First-principles data

Formula & Space group & Case & Functional & Remark & Atomic volume [A^3/atom] & observed \\
\hline
BaPdCdGa & No. 160 & +1% uniaxial strain along [0001] & optB86b-vdW & - & 26.1 & - \\
NaAg$_{4}$F$_{7}$ & No. 1 & - & DFT-r2SCAN & - & 14.0 & - \\
AuBiTe & No. 15 & - & PET-MAD-S 1.6+D3(BJ) (machine-learned potential) & doubtful: it relaxed to a cell whose proportions differ from the given one's by over 8% & 27.4 & - \\
ScPd$_{2}$Ag & No. 123 & - & DFT-r2SCAN & - & 16.7 & - \\
Fr3KBr4 & Cmmm & - & DFT-HSE06 & - & 48.8 & - \\
MgIrPtB & No. 38 & - & DFT-r2SCAN & - & 13.2 & - \\
NbV$_{2}$W & No. 225 & - & DFT-r2SCAN & - & 15.0 & - \\
Cr$_{3}$SnN & No. 115 & - & DFT-r2SCAN & - & 13.9 & - \\
Mg$_{2}$ZnO$_{3}$ & No. 139 & - & DFT-PBEsol & - & 9.5 & - \\
NaAlH$_{3}$ & No. 44 & - & DFT-r2SCAN & - & 14.4 & - \\
SnO$_{2}$ & No. 137 & - & LC-ωPBE & - & 11.1 & SnO2 (P42/mnm): volume 11.92 Å³/atom (diffraction) \\
1T-VSe$_{2}$ & - & -2% uniaxial strain along [0001] & DFT (LDA) & doubtful & 17.9 & - \\